First-principles data

We ran r2SCAN on CoThBN (P4/nmm) and found that its spectral reflectance R(λ) at 450 nm is 42 %, its spectral reflectance R(λ) at 550 nm is 41 %, its spectral reflectance R(λ) at 633 nm is 43 % and its spectral reflectance R(λ) at 650 nm is 44 %.
We ran r2SCAN on Tc2RbCsO8 (R-3m) and found that its volume per atom is 19.8 Å3/atom.
When Ba2SnO4 (I4/mmm) is measured, the volume is 16.17 Å³/atom (diffraction). When barium orthostannate (Ba2SnO4) (Pbam) is calculated with SevenNet-l3i5 (machine-learned potential), the volume per atom is 17.5 Å3/atom.
When NpHgRb2Cl6 (R3) is calculated with r2SCAN+U, the average QTAIM charge of Rb is 0.89 e, the average QTAIM charge of Hg is 0.02 e, the average QTAIM charge of Np is 2.36 e and the average QTAIM charge of Cl is -0.69 e.
In the lab, BaAl2O4 (P63) shows a band gap of 5.8 eV (approximate). We ran HSE06 on barium aluminate (BaAl2O4) (C2) and found that its calculated minimum direct band gap is 5.804 eV.
When Ta2TiCo9 (P-3m1) (+1.5% biaxial strain in the (0001) plane) is calculated with EAM (force field), the lowest zone-centre optic mode frequency (negative when imaginary) is 92.19 cm^-1.
We ran r2SCAN on Pt9Ti2Ge (P4/mmm) and found that its spectral reflectance R(λ) at 450 nm is 64 %, its spectral reflectance R(λ) at 550 nm is 61 %, its spectral reflectance R(λ) at 633 nm is 59 % and its spectral reflectance R(λ) at 650 nm is 59 %.
When Hg3P2I2 (R-3m) is calculated with r2SCAN+rVV10, the ρ is 7.26 g/cc, the decomposition energy ΔEd (compound minus competing phases) is 42 meV atom⁻¹ and the E_coh is 1.91 eV/atom.
When p-type conduction in ScSr2O3F (P4/nmm) is calculated with HSE06+SOC, the thermopower S with 1e+18 carriers/cm³ at 600 K is 687 μV K⁻¹, the thermopower S with 1e+19 carriers/cm³ at 600 K is 488 μV K⁻¹, the thermopower S with 1e+20 carriers/cm³ at 600 K is 291 μV K⁻¹ and the thermopower S with 1e+21 carriers/cm³ at 600 K is 119 μV K⁻¹.
We ran SCAN+rVV10 on SnInTi6 (P-6m2) and found that its enthalpy of formation is -0.32 eV/atom.
We ran r2SCAN on Ca2CrN3 (P-1) and found that its ε_inf is 6.56, its phonon contribution to the static permittivity is 9.11, its optical index n is 2.56, its Δn is 0.438, its reflectance R (hν < Eg) is 0.192 and its high-frequency polarizability α∞ is 12.6 Å³ per formula unit.
We ran PBEsol on Al2Sc6NO (Fm-3m) and found that its electronic density of states near the Fermi level (within about 0.2 eV) is 0.530 states/eV per atom, its G_Hill is 85.55 GPa, its E_Hill is 204.9 GPa, its single-crystal elastic constant C11 is 229.1 GPa, its single-crystal elastic constant C12 is 54.77 GPa and its single-crystal elastic constant C44 is 84.48 GPa.
When BaSrAu2Si2 (P-6m2) (2 + 2 superlattice) is calculated with SevenNet-l3i5 (machine-learned potential), the enthalpy of formation is -0.62 eV/atom.
When Sr2PrCu2GaO7 (Ima2) is calculated with r2SCAN, the stiffness matrix element C44 is 63.5 GPa, the stiffness matrix element C55 is 52.0 GPa and the stiffness matrix element C66 is 57.5 GPa.
When GaIrFe2 (F-43m) is calculated with r2SCAN, the enthalpy of formation is -0.26 eV/atom.
We ran r2SCAN+U on K2SrNiN6O12 (Fm-3) and found that its total magnetic moment per atom is 0.09 μB/atom.
When ZrMgN2 (I41/amd) is calculated with r2SCAN shifted to the HSE06 gap, the calculated absorption threshold measured from the band-gap energy is 1.02 eV, the photon energy at which the direct absorption coefficient reaches 10 μm⁻¹ is 3.29 eV, the α_dir(589 nm) is 0.040 per μm and the ideal solar cell efficiency η (thickness L = 0.5 μm, direct absorption) is 6.4 %.
We ran r2SCAN on SrAl12O19 (P63/mmc) and found that its high-frequency dielectric constant ε∞ (r2SCAN) is 3.09.
When Pt5Ni7 (P2) is calculated with r2SCAN, the magnitude of the Pt spin magnetic moment with spin-orbit coupling is 0.29 μB and the net spin moment μS from a spin-orbit calculation is 7.32 μB per formula unit.
When UPt2 (Cmcm) is calculated with r2SCAN, the density of electronic states at εF is 0.61 per eV per atom.
When C14H4Br10 (P-1) is calculated with r2SCAN+rVV10, the hole effective mass mh* at 9° from [001] is 1.0 m₀, the valence-band hole effective mass at an angle of 25° to a is 2.4 m₀ and the hole effective mass at 5° from the normal to the ac plane is 11 m₀.
We ran r2SCAN on Al4RuFe3 (P4/mmm) and found that its log-log slope of magnetic moment versus volume is 1.49 and its bulk modulus under hydrostatic loading is 147 GPa.
We ran r2SCAN+SOC on electron transport in Y3Ba2Si2O8F5 (Pba2) and found that its thermopower S with 1e+18 carriers/cm³ at 300 K is -422 μV K⁻¹, its thermopower S with 1e+19 carriers/cm³ at 300 K is -230 μV K⁻¹ and its thermopower S with 1e+20 carriers/cm³ at 300 K is -79 μV K⁻¹.
When Al2In4Ba3 (C2/m) is calculated with r2SCAN, the stiffness matrix element C46 is -2.8 GPa.